Calculated properties

Ba4SrH4(CN2)3 (space group P4/mbm, #127)
functional: an estimate of Ce³⁺'s light (PBEsol ΔSCF and a learned potential's force constants, scaled to measurement)
estimated Ce³⁺ 5d→4f emission energy: 1.41 eV

MgAl2C2 (0001) [P-3m1] deposited on HfS2 (0001) [P-3m1]
functional: r²SCAN+rVV10 with HSE06 band edges
Ev(film) - Ev(substrate): 1.63 eV
Ec(film) - Ec(substrate): 2.31 eV

4H-AlN, Mg dopant on an Al site (Mg_Al), 2a site at x = 0, y = 0, z = 0, growth conditions giving the lowest defect formation energy
functional: r²SCAN with HSE06 band edges
remark: further charges may be stable
charge-state 0 formation energy (EF at the VB maximum): 2.26 eV
charge-state -1 formation energy (EF at the VB maximum): 3.43 eV

InSbTe2 (space group R3m, #160), conduction electrons
functional: r²SCAN + spin-orbit coupling
remark: The undoped crystal's own electrons and holes change the coefficient by 10 μV/K or more up to 10²⁰ per cm³ at 300 K, up to 10²⁰ at 600 K and up to 10²⁰ at 900 K, and the second set's often at heavier doping and lower temperature too. Those values, of which some even have their sign reversed, hang on the overlap, and on giving electrons and holes the same relaxation time. r2SCAN can close a real gap. HSE06 gives these bands no gap
peak thermoelectric power factor per relaxation time at 300 K: 21 ×10¹⁰ W/(m K² s)
peak thermoelectric power factor per relaxation time at 600 K: 72 ×10¹⁰ W/(m K² s)
peak thermoelectric power factor per relaxation time at 900 K: 130 ×10¹⁰ W/(m K² s)

CdS2O7 (space group P21/c, #14)
functional: r2SCAN
constant-volume specific heat capacity at 298 K: 0.557 J g⁻¹ K⁻¹

K4UO5 (space group P-1, #2)
functional: HSE06
ε_inf: 2.90
n: 1.70
double refraction: 0.075
R (below Eg): 0.068
optical polarizability: 16.6 Å³ per formula unit

ScIrZn4 (space group F-43m, #216)
functional: r2SCAN
cohesive energy Ec including the spin-orbit interaction: 3.23 eV/atom

a-SiSe (atomic ratio Si:Se = 21:79)
functional: r²SCAN+rVV10
remark: a learned potential made the glass
specific heat capacity in the harmonic approximation at 100 K: 0.226 J g⁻¹ K⁻¹
specific heat capacity in the harmonic approximation at 150 K: 0.274 J g⁻¹ K⁻¹
specific heat capacity in the harmonic approximation at 200 K: 0.303 J g⁻¹ K⁻¹
specific heat capacity in the harmonic approximation at 250 K: 0.321 J g⁻¹ K⁻¹
specific heat capacity in the harmonic approximation at 300 K: 0.333 J g⁻¹ K⁻¹
specific heat capacity in the harmonic approximation at 400 K: 0.346 J g⁻¹ K⁻¹

Li4Co2OF7 (space group Pc, #7)
functional: r²SCAN+U
atomic volume: 10 Å³/atom

Cd4ZnS3Te2 (space group Cm, #8)
functional: Stillinger-Weber (force field)
bulk elastic modulus: 58 GPa

La2YScBi4 (space group P2/m, #10)
functional: r²SCAN+rVV10
lightness in the CIE L*a*b* color space: 70
CIE 1976 a* coordinate: 1
CIELAB b*: -2
metric chroma C*ab: 2

CaNiGa6 (space group P4/mmm)
functional: HSE06
remark: doubtful: it includes the strain energy of another functional's geometry
formation enthalpy: -0.4 eV/atom